First-principles data

Within r²SCAN+rVV10, Ba3Ag2 (I4/mmm) is found to have a plasma energy of 3.42 eV, a Fermi-surface rms average of v_F of 4.21 ×10⁵ m/s, a λ × ρ_0 of 19.4 ×10⁻¹⁶ Ω m², a minimum plasma frequency of 3.23 eV, a ħω_p (max) of 3.51 eV and a figure of merit ρλ along the optimal transport axis of 18.2 ×10⁻¹⁶ Ω m².
hexagonal Y4TeS3 (P6_3/mmc) was studied in r2SCAN, where its median phonon energy weighted by contribution to the resistivity at 77 K equals 14 meV.
C5H8F4N2O (C2/c) (at 2 GPa) was studied in r²SCAN+D3(BJ), where its wavenumber of the lowest-lying optical phonon at the Brillouin zone centre (negative if imaginary) equals 16.30 cm⁻¹.
Experimentally, MgAgSb (I-4c2) has a volume of 22.27 Å³/atom (diffraction). β-MgAgSb (P4/nmm) was studied in r²SCAN+rVV10, where its atomic volume equals 22 Å^3/atom.